compound & space group & system & method & remark & result & experiment \\
\hline
tungsten molybdenum selenide (WMoSe₄) & P6̄m2 & - & r²SCAN+rVV10 & - & bulk over shear modulus 1.40; longitudinal sound speed 3.53 km/s; transverse sound speed 2.13 km/s; mean sound speed 2.36 km/s; Debye temperature 256 K; minimum lattice thermal conductivity 0.58 W/(m K) & - \\
TiPt2S2Se4 & P-3m1 & - & vdW-DF3-opt2 & - & density of states within about 0.2 eV of the Fermi level 0.308 states/eV per atom & - \\
Mg-Rh-Au compound MgRhAu₂ & P4/mmm & - & DFT (r2SCAN) & - & reflectance (450 nm) 54 %; reflectance (550 nm) 57 %; reflectance (633 nm) 58 %; reflectance (650 nm) 58 % & - \\
titanium molybdenum aluminum nitride (TiMoAlN) & P6₃mc & vanadium at the Mo position, on 1 of 8 sublattice sites & DFT (r2SCAN) & - & substitution energy -1.3 eV & - \\
Cu₅O₈Se₂Cl₂ & P2₁/c & - & r²SCAN+U & - & volume 14 Å³ per atom & volume 14.04 Å³/atom (diffraction) \\
magnesium nickel oxide (MgNi₄O₈) & R3̄m & - & r²SCAN+U & - & mean on site force constant (Mg) 158 N/m; mean on site force constant (Ni) 506 N/m; mean on site force constant (O) 258 N/m & - \\
yttrium rhodium platinum boride (YRh₂PtB) & P4/mmm & - & DFT (r2SCAN) & - & rms displacement at 298 K (B, c) 0.072 Å; rms displacement at 298 K (B, perpendicular to c) 0.081 Å & - \\
I-42d ZnSnSb2(100) on P-4m2 HgCdTe2(001) [zincblende (100)] & - & - & r²SCAN+rVV10 with HSE06 band edges & not checked against measurements & valence offset (film less substrate) 0.57 eV; conduction offset (film less substrate) 0.50 eV & - \\
Ho₂Na₂B₂TeO₁₀ & P2₁/c & - & DFT (r2SCAN) & - & vibrational free energy (50 K) 82 meV/atom; vibrational free energy (100 K) 80 meV/atom; vibrational free energy (200 K) 72 meV/atom; vibrational free energy (298 K) 56 meV/atom; vibrational free energy (600 K) -25 meV/atom; vibrational free energy (1000 K) -186 meV/atom & - \\
K6MnS4 & P63mc & - & r²SCAN+rVV10 & - & bulk modulus 26 GPa & - \\
Ba-Pd-Ag compound BaPd₆Ag₆ & Immm & - & DFT (r2SCAN) & - & width of hyperbolic range 0.00 eV; mean interband ε2 from 800 to 2500 nm 36 & - \\
MnPdGa4 & I4/mmm & - & DFT (r2SCAN) & - & net magnetic moment 0.0 μB per atom & - \\
TlAgBaI4 & P21/m & - & r²SCAN+rVV10 & - & volume 40 Å³ per atom & - \\
ZnSe & - & La migration by the interstitial mechanism, zinc-blende, charge +3 & RPA+ on HSE06's orbitals & this method missed its lab check & migration barrier (in all three dimensions) 0.60 eV & - \\
BeCdGe2As4 & I-4 & (001) surface, ending in half a plane of CdGe over 2 As, from the bulk band edges & DFT (r2SCAN) & - & surface ionization energy 4.4 eV & - \\
NaLi₂Ba₃SbBi₂ & Imm2 & - & DFT-PBEsol & - & density 5.518 g/cm³; mean distance to the nearest neighbour 3.230 Å; lattice constant a 10.02 Å; lattice constant b 14.46 Å; lattice constant c 8.213 Å & - \\